Within r²SCAN+rVV10, PdAs2S4 in No. 15 is found to have a density of 3.90 g/cm³, an energy above competing phases of 39 meV/atom and a cohesive energy of 3.49 eV/atom.
A Sm-site vacancy in double perovskite Sr2SmSbO6 (under the most favorable growth conditions for the defect) was studied in r²SCAN with HSE06 band edges, where its formation energy with Fermi level in mid gap equals 0.80 eV.
Within HSE06+D3, trigonal Se is found to have a volume of 30 Å³ per atom. Experimentally, it has a volume of 27.10 Å³/atom (diffraction).
Within r²SCAN+SOC, the (110) MoPt2 surface in No. 71 (9.0 Å thick film) is found to have a density of states within about 0.2 eV of the Fermi level of 0.656 states/eV per atom.
Within DFT (PBEsol), TaRhAuMn in No. 119 (cell parameters taken from TaRhNiMn) is found to have a mean distance to the nearest neighbour of 2.640 Å and a mean distance from the Au site to its 12 nearest neighbours of 2.650 Å.
Within r²SCAN+rVV10 with HSE06 band edges, a film of TaN(10-10) [P-6m2] on trigonal Nd2O2Se(0001) (remark: this method failed a lab check: a barrier's change between two metals on one substrate; 4f levels left out) is found to have an electron barrier of 1.32 eV and a hole barrier of 1.67 eV.
Within r²SCAN+U, MnFeTi(PO4)3 in No. 161 is found to have an electrons per atom (filled shells, P 3p) of 1.0, a band centre from the valence band top (filled shells, P 3p) of -5.58 eV, an electrons per atom (filled shells, O 2p) of 5.1 and a band centre from the valence band top (filled shells, O 2p) of -3.36 eV.
Within r²SCAN+U+rVV10, NiSb2F12 in P-1 is found to have an elastic constant (C44) of 22.8 GPa, an elastic constant (C55) of 24.7 GPa, an elastic constant (C66) of 21.2 GPa, an elastic constant (C14) of -5.4 GPa, an elastic constant (C15) of -3.0 GPa and an elastic constant (C16) of 1.7 GPa.